Calculated properties

Sr2HgO3 (#166) by DFT-HSE06 -> E_form -2.07 eV atom⁻¹
RuPd3GeSi3 (#146) by DFT-PBEsol -> E_form -0.50 eV atom⁻¹
LuFe4Cm3O12 (#6) by r2SCAN+U -> E_form -2.74 eV atom⁻¹
LaCu2Au4 (#139) by DFT-r2SCAN -> E_form -0.41 eV atom⁻¹
ordered KBr0.2I0.8 (#139) by DFT (LDA) (remark: doubtful: it includes the strain energy of another functional's geometry) -> E_form -1.77 eV atom⁻¹
MgTa (#129) by DFT-r2SCAN -> E_form 0.04 eV atom⁻¹
Zn3CdHg2S6 (#1) by r2SCAN+SOC (remark: doubtful: it includes the strain energy of another functional's geometry) -> E_form -0.71 eV atom⁻¹
Ba3RaPd2O6 (#5) by DFT-HSE06 -> E_form -2.01 eV atom⁻¹
BaSiF6 (R-3m) by DFT-r2SCAN -> E_form -3.84 eV atom⁻¹; vs measured: formation enthalpy -2894 kJ/mol, or -3.749 eV/atom (298 K)
Cs2CuTaSe4 (#13) by r2SCAN+rVV10 -> E_form -1.16 eV atom⁻¹
CuTiPS5 (#2) by r2SCAN+rVV10 -> E_form -0.79 eV atom⁻¹
SrHfGeO5 (#15) by DFT-r2SCAN -> E_form -3.02 eV atom⁻¹
pyrochlore Eu2Tc2O7 by DFT-r2SCAN -> E_form -2.46 eV atom⁻¹
SrZn2Al2 (#139) by DFT-r2SCAN -> E_form -0.33 eV atom⁻¹
Ti3WCo2Ge3 (#38) by AM05 (remark: doubtful: it includes the strain energy of another functional's geometry) -> E_form -0.58 eV atom⁻¹
V2Ru (#164) by DFT-PBEsol -> E_form -0.31 eV atom⁻¹
β-TeO3 by DFT-r2SCAN -> E_form -0.93 eV atom⁻¹; vs measured: formation enthalpy -348 kJ/mol (298 K)
Cu2CdSiTeS3 (#8) by r2SCAN+rVV10 -> E_form -0.50 eV atom⁻¹
Mg3RuPd2In3 (#189) by DFT-r2SCAN -> E_form -0.38 eV atom⁻¹
cubic TiAl3 by RPA@r2SCAN -> E_form -0.37 eV atom⁻¹; vs measured: TiAl3 (I4/mmm): formation enthalpy -34 kcal/mol
Sn2AsTe (#164) by r2SCAN+rVV10 -> E_form -0.14 eV atom⁻¹
In4P2NSb (Pmm2) by DFT-r2SCAN -> E_form -0.15 eV atom⁻¹
L10 FePt by r2SCAN-L -> E_form -0.23 eV atom⁻¹; vs measured: formation enthalpy -45.9 kJ/mol, or -0.238 eV per atom
In4N2AsSb (#115) by DFT-HSE06 (remark: doubtful: it includes the strain energy of another functional's geometry) -> E_form 0.16 eV atom⁻¹
CaNi2O5 (#63) by DFT (LDA) (remark: not the ground state; doubtful: it includes the strain energy of another functional's geometry) -> E_form -1.33 eV atom⁻¹
Ge4SSeTe2 (P-4m2) by DFT (LDA) -> E_form 0.03 eV atom⁻¹
Rh2RuTe6 (Pnma) by r2SCAN+rVV10 -> E_form -0.45 eV atom⁻¹
CaPbTi2O6 (#25) by optB88-vdW (remark: doubtful: it includes the strain energy of another functional's geometry) -> E_form -3.10 eV atom⁻¹
GaTe0.5Se0.5 (P63/mmc), random alloy by r2SCAN+rVV10 -> E_form -0.53 eV atom⁻¹
VCo3 (#194) by BEEF-vdW, with its ensemble's spread -> E_form -0.12 eV atom⁻¹
FeMo2S4 (#15) by DFT-r2SCAN -> E_form -0.77 eV atom⁻¹
HfTiN2 (P4/mmm) by DFT-r2SCAN -> E_form -1.91 eV atom⁻¹